Benchmark for auricupride (AuCu3)

Entropy at 300 K: measured: 37.15 J/(mol K) for Cu0.75Au0.25 (standard entropy, S(298.15 K) - S(0) from isothermal calorimetry) | calculated: PET-OMAD-S (machine-learned potential) 145.4 J/(K mol AuCu3); DFT-PBEsol 142.9 J/(K mol AuCu3)
C44: measured: 68 GPa (L1_2, single crystal, 298 K) | calculated: HSE06+D3 91.5 GPa; r2SCAN+D3 82.9 GPa; BEEF-vdW 58.8 GPa; DFT-PBE 65.13 GPa; optB88-vdW 59 GPa; PW91 74.5 GPa; DFT-HSE06 66.9 GPa; HSEsol 77 GPa; RPBE 59.1 GPa; DFT-PBEsol 80.13 GPa; DFT (LDA) 87 GPa; DFT-r2SCAN 74 GPa; rev-vdW-DF2 67.2 GPa; PET-OMAD-S (machine-learned potential) 66.4 GPa
C11: measured: 190.7 GPa (single crystal) | calculated: DFT-PBE 177.5 GPa; r2SCAN+rVV10 213 GPa; PW91 184.5 GPa; DFT-PBEsol 214.7 GPa; vdW-DF3-opt2 189 GPa; DFT-r2SCAN 201.2 GPa; DFT (LDA) 227.1 GPa; SCAN 210 GPa; PET-OMat-S (machine-learned potential) 173.1 GPa; SevenNet-l3i5 (machine-learned potential) 174 GPa; HSE06+D3 205 GPa; r2SCAN+D4 210 GPa; vdW-DF-cx 204 GPa; SevenNet-0 (machine-learned potential) 176.9 GPa
Thermal expansion at 300 K: measured: 15.9 10⁻⁶/K (Cu3Au I, ordered, 293 K) | calculated: DFT-PBEsol 13.63 10⁻⁶/K; PET-OMAD-S (machine-learned potential) 17.33 10⁻⁶/K
Bulk modulus: measured: 152 GPa | calculated: r2SCAN0 147 GPa; BEEF-vdW 123 GPa; DFT-r2SCAN 161 GPa; DFT-HSE06 135 GPa; revTPSS 175 GPa; PBE0 137 GPa; PW91 155.1 GPa; DFT-PBEsol 170.5 GPa; revPBE+D3 178 GPa; DFT-PBE 140.8 GPa; r2SCAN+D3 173 GPa; r2SCANh 156 GPa; DFT (LDA) 191 GPa; optB86b-vdW 153 GPa
Formation energy: measured: -26.8 kJ/mol, or -0.0694 eV/atom (formation enthalpy, L12); -29 kJ/mol, or -0.074 eV/atom (formation enthalpy, 320 K); -28.45 kJ/mol, or -0.07372 eV/atom (formation enthalpy, quoted from Orr) | calculated: DFT-PBE -0.041 eV/atom; DFT-PBEsol -0.047 eV/atom; the RPA on formation and cohesion (on r2SCAN's orbitals) -0.082 eV/atom; B3LYP -0.062 eV/atom; DFT (LDA) -0.042 eV/atom; BEEF-vdW -0.027 eV/atom; r2SCAN+rVV10 -0.041 eV/atom; HSEsol -0.07 eV/atom; vdW-DF-cx -0.046 eV/atom; r2SCAN+D4 -0.034 eV/atom; PBE0 -0.068 eV/atom; PET-MAD-S 1.6 (machine-learned potential) -0.032 eV/atom; rVV10 -0.024 eV/atom; LDA+SOC -0.052 eV/atom
C12: measured: 138.3 GPa (single crystal); 135 GPa (L1_2, single crystal, 298 K) | calculated: DFT-PBE 122.5 GPa; DFT-r2SCAN 140.7 GPa; BEEF-vdW 108 GPa; OFR2 144 GPa; vdW-DF3-opt2 132 GPa; DFT (LDA) 168 GPa; DFT-HSE06 121 GPa; EAM (force field) 98.69 GPa; optB86b-vdW 133.8 GPa; r2SCAN+D4 148 GPa; PW91 140.5 GPa; HSE06+D3 149 GPa; rev-vdW-DF2 130 GPa; DFT-PBEsol 148 GPa